First-principles data

Q: What does r²SCAN give for B1 Mo1 in P-6m2 (on the lattice of MoC) (remark: doubtful)?
A: The phonon resistivity ρph perpendicular to c at T = 300 K is 41.79 μΩ-cm, the ρc (phonon-limited, 300 K) is 26.46 μΩ-cm, the λe-ph is 1.864 and the electronic mean free path ℓ at 300 K is 1.611 nm.
Measurements on unstrained B1 Mo1 (β, Cmcm) find a resistivity of 24 μΩ cm. Measurements on unstrained B1 Mo1 (β, rhombic, Cmcm) find a resistivity of 25 μΩ cm.

Q: What does r²SCAN give for purple plague (AuAl2) (+2% biaxial strain in the (001) plane)?
A: The phonon resistivity ρph perpendicular to c at T = 300 K is 6.298 μΩ-cm, the ρc (phonon-limited, 300 K) is 6.564 μΩ-cm, the λe-ph is 0.363 and the electronic mean free path ℓ at 300 K is 17.73 nm.
In the lab, unstrained AuAl2 (Fm-3m) shows a resistivity of 8 μΩ cm (295 K, quoted from Jan et al.). In the lab, unstrained AuAl2 (face-centred cubic, Fm-3m) shows a resistivity of 7.9 μΩ cm.

Task: estimate the PBEsol result for WC-type MoN.
Answer: phonon resistivity ρph perpendicular to c at T = 300 K 19.72 μΩ-cm, ρc (phonon-limited, 300 K) 15.27 μΩ-cm, λe-ph 1.072 and electronic mean free path ℓ at 300 K 3.241 nm